Computed values

Q: What does r²SCAN shifted to the HSE06 gap give for HfTi2Pt4Sb4 (I-42m)?
A: The refractive index at 589 nm (across c) is 5.45 and the refractive index at 589 nm (along c) is 5.29.

Q: What does r²SCAN+rVV10 shifted to the HSE06 gap give for Tl3ErBr6 (C2)?
A: The refractive index at 589 nm (nearly perpendicular to the ab plane) is 2.01, the refractive index at 589 nm (at 8° from a) is 2.09 and the refractive index at 589 nm (along b) is 2.10.

Task: estimate the r²SCAN shifted to the HSE06 gap result for CuGaMo2O8 (C2/c).
Answer: refractive index at 589 nm (along b) 2.97, refractive index at 589 nm (at 27° from c) 3.51 and refractive index at 589 nm (at 27° from a) 3.93

Q: What does r²SCAN+rVV10 shifted to the HSE06 gap give for Cs2N2Te (R-3m)?
A: The refractive index at 589 nm (across c) is 2.43 and the refractive index at 589 nm (along c) is 2.35.

Q: What does r²SCAN shifted to the HSE06 gap give for Li3Dy2TmSe6 (C2/m)?
A: The refractive index at 589 nm (perpendicular to the ab plane) is 2.53, the refractive index at 589 nm (along a) is 2.68 and the refractive index at 589 nm (along b) is 2.68.

Task: estimate the r²SCAN+rVV10 shifted to the HSE06 gap result for Sr2CdCl6 (P21/c).
Answer: refractive index at 589 nm (at 4° from a) 1.79, refractive index at 589 nm (nearly perpendicular to the ab plane) 1.80 and refractive index at 589 nm (along b) 1.81

Q: What does r²SCAN+rVV10 shifted to the HSE06 gap give for Cs4Pm3HoS8 (R-3m)?
A: The refractive index at 589 nm (across c) is 2.32 and the refractive index at 589 nm (along c) is 2.23.

Task: estimate the r²SCAN shifted to the HSE06 gap result for Tl2Zn(SO4)2·6H2O (P21/c).
Answer: refractive index at 589 nm (at 51° from c) 1.65, refractive index at 589 nm (along b) 1.66 and refractive index at 589 nm (at 35° from a) 1.67
In the lab, Tl2Zn(SO4)2·6H2O (P21/c) shows a refractive index of 1.615 (powder, at 589 nm, greatest principal value, grain immersion in white light).